Simulation summary

brucite Mg(OH)2 (P-3m1) by vdW-DF2 -> elastic constant C33 44.5 GPa, elastic constant C44 19.4 GPa, elastic constant C66 53.1 GPa [experiment: C33 46.3 GPa (brucite, trigonal, single crystal, 300 K, Brillouin scattering), C44 21.7 GPa (brucite, trigonal, single crystal, 300 K, Brillouin scattering)]
orthorhombic CdCu2GeS2Se2 (Pmn21) by r2SCAN (remark: without LO-TO splitting) -> highest optical phonon frequency at Γ 358 1/cm
Sr2TeBr2 (P-3m1) by HSE06 -> calculated lowest direct bandgap 4.09 eV
monoclinic ordered LaIn0.5Ga0.5O3 (P21/c) by r2SCAN -> Fröhlich coupling constant α for electrons 1.89, e⁻ polaron binding energy 124 meV, polaronic electron mass 0.73 mₑ, mean longitudinal optical phonon energy 64 meV
HgGeSe (P21/m), (100) surface, 15.7 Å film by PBEsol -> work function 4.2 eV
tetragonal InMg2Y (P4/mmm) by r2SCAN -> intensity reflection coefficient at 450 nm 56 %, intensity reflection coefficient at 550 nm 54 %, intensity reflection coefficient at 633 nm 52 %, intensity reflection coefficient at 650 nm 53 %
rhombohedral AuCa2N (R-3m) by PET-OMat-S (machine-learned potential) -> mean atomic volume 21 Å3/atom [experiment: AuCa2N (Cmcm): volume 19.89 Å³/atom (diffraction)]
InGa2Sb3 (Cc) by r²SCAN with spin–orbit coupling (remark: The undoped crystal's own electrons and holes change the coefficient by 10 μV/K or more up to 10¹⁸ per cm³ at 300 K, up to 10¹⁹ at 600 K and up to 10¹⁹ at 900 K, and the second set's often at heavier doping and lower temperature too. Those values, of which some even have their sign reversed, hang on the gap, and on giving electrons and holes the same relaxation time. r2SCAN usually makes a gap too narrow. HSE06 gives these bands a gap of 0.40 eV) -> Seebeck coefficient α at 300 K without doping -160 uV/K, Seebeck coefficient α at 600 K without doping -114 uV/K, Seebeck coefficient α at 900 K without doping -142 uV/K
beta-Ga2O3, chlorine replacing oxygen paired with hydrogen at an interstitial site by HSE06 -> complex binding energy (> 0 is attractive) for Fermi level at the host's own trapped hole's level -0.35 eV, complex binding energy (> 0 is attractive) for E_F = E_v + E_g/2 -0.35 eV, complex binding energy (> 0 is attractive) for n-type limit, E_F = E_c -0.24 eV, complex binding energy (> 0 is attractive) for neutral pair from neutral constituents -0.24 eV
rhombohedral CuGaInO4 (R3m) by HSE06 -> maximum absolute site-projected moment within Cu spheres 0.77 μ_B
Ca2MnVO7 (Cm) by r²SCAN+U -> elastic stiffness constant C11 131 GPa, elastic stiffness constant C12 56.1 GPa, elastic stiffness constant C13 67.3 GPa, elastic stiffness constant C22 103 GPa, elastic stiffness constant C23 68.4 GPa, elastic stiffness constant C33 113 GPa
trigonal O6SnSrTe (P312), fluorine replacing oxygen by r²SCAN with HSE06 band edges -> (+/0) defect level above the top of the valence band 3.48 eV, (+/0) defect level below the bottom of the conduction band 1.11 eV, (0/−) defect level above the top of the valence band 3.59 eV, (0/−) defect level below the bottom of the conduction band 1.00 eV
rhombohedral ordered Sr0.5Ca0.5Te0.5Se0.5 (R3m), nitrogen replacing selenium by DD-RSH-CAM (remark: further charges may be stable) -> (+/0) defect level above the top of the valence band 0.22 eV, (+/0) defect level below the bottom of the conduction band 2.69 eV, (0/−) defect level above the top of the valence band 1.15 eV, (0/−) defect level below the bottom of the conduction band 1.75 eV
hexagonal Be7O6S (P63) by r²SCAN+rVV10 -> crystal density 2.91 g cm⁻³, ΔE vs. competing phases 156 meV/atom, cohesive energy 5.98 eV atom⁻¹
monoclinic Lu2MgO6Sn (P21/c) by r2SCAN -> K_0 163 GPa
GaN, carbon replacing nitrogen paired with zinc replacing gallium by r2SCAN -> (4+/−) defect level above the top of the valence band 0.19 eV, (−/2−) defect level above the top of the valence band 1.64 eV
monoclinic Ag2MoO5 (C2/c) by HSE06 -> calculated band gap 1.0 eV
kesterite-type Cu2GeTe4Zn, zinc on the copper site, lattice site 2a (0 0 0), growth environment most favourable for its incorporation by r²SCAN+rVV10 with HSE06 band edges (remark: further charges may be stable) -> ΔH_f (E_F = E_VBM + E_g/2) 0.41 eV
trigonal CsGeI6Sb (P-31m) by revPBE0 (remark: doubtful: it includes the strain energy of another functional's geometry) -> ΔE relative to the P312 configuration 63.00 meV/atom
orthorhombic Ga2STe2 (Imm2), holes by r²SCAN with spin–orbit coupling -> peak thermoelectric power factor per relaxation time at 300 K 9.6 ×10¹⁰ W/(m K² s), peak thermoelectric power factor per relaxation time at 600 K 32 ×10¹⁰ W/(m K² s), peak thermoelectric power factor per relaxation time at 900 K 56 ×10¹⁰ W/(m K² s)
orthorhombic ordered MgTe0.75S0.25 (Pmm2) by r²SCAN+rVV10 and r²SCAN (remark: signs depend on the cell's orientation) -> piezoelectric charge constant (d15) 8.6 pC/N, piezoelectric charge constant (d24) -8.9 pC/N, piezoelectric charge constant (d31) 4.4 pC/N, piezoelectric charge constant (d32) -4.0 pC/N, piezoelectric charge constant (d33) -0.5 pC/N
hexagonal Sr2YZn6 (P6/mmm) by r2SCAN -> spectral width of the hyperbolic regime 0.00 eV, mean ε2 over 800–2500 nm (interband only, no Drude term) 27
rhombohedral ordered Hg0.5Cd0.5Te (R3m) by r²SCAN+rVV10 -> E_hull 4 meV/atom, cohesive energy 2.10 eV atom⁻¹, crystal density 6.80 g cm⁻³, formation energy per atom including spin-orbit coupling -0.340 eV atom⁻¹
PbCd3S4 (Pm) by PET-OMat-S+D3(BJ) (machine-learned potential) -> mean atomic volume 27 Å3/atom